LiRaF3 (Pm-3m, no. 221) by r2SCAN0 → ΔHf -3.8 eV atom⁻¹
L10 AuCu, +1% equibiaxial strain in (001) by PET-OMat-S (machine-learned potential) (remark: without LO-TO splitting) → top zone-centre optical mode 186 1/cm
SrMn2As2 (P-3m1) by r2SCAN+rVV10 → net magnetic moment μ 0.0 μB/atom
BaCuGe (P63/mmc) by r2SCAN → net magnetic moment μ 0.0 μB/atom
rutile germanium oxide by rigid-ion Morse (force field) → mean atomic volume 9 A^3/atom; vs experiment: volume 9.20 Å³/atom (diffraction)
Na9H4F5 (P2/m, no. 10) by HSE06+D3 → calculated lowest direct bandgap 5.72 eV, calculated density 2.34 g cm⁻³, energy above the convex hull of competing phases 5 meV/atom
ordered Mg1.5Cd1.5Sb2 (P-42m, no. 111) by PBEsol → lowest ω_opt(Γ) (< 0 if imaginary) -41.20 1/cm
CsCuMg2Se3 (P42/mmc, no. 131) by HSE06 → calculated Eg 1.8 eV
Na2LiGaAs2 (Cmce, no. 64) by GW (G₀W₀@r2SCAN) → calculated Eg 1.9 eV
PtNiSi2 (Pmc21), (010) surface, 17.6 Å film by PBEsol → DOS within ~0.2 eV of EF 0.439 states/eV per atom
CsFeF4 (P4/mbm, no. 127) by r2SCAN+U → mean atomic volume 17 A^3/atom
ZnSe (zinc(II) selenide) by MS2 → mean atomic volume 23 A^3/atom; vs experiment: volume 22.55 Å³/atom (diffraction)
WMoCSi (P3m1, no. 156) by r2SCAN → ΔHf 0.0 eV atom⁻¹
La3Cr4O12 (Pmmm, no. 47) by PBE → ΔHf -2.5 eV atom⁻¹
hexagonal vanadium diboride, under uniaxial strain of -0.75% in the [11-20] direction by PBEsol → resistivity ρ at 300 K 8 μΩ-cm; vs experiment: unstrained VB2 (AlB2 type, P6/mmm): resistivity 23 μΩ cm
RbBa2Nb3O10 (P1, no. 1) by r2SCAN → calculated density 5.66 g cm⁻³, energy above the convex hull of competing phases 31 meV/atom, cohesive energy (E_coh) 6.30 eV atom⁻¹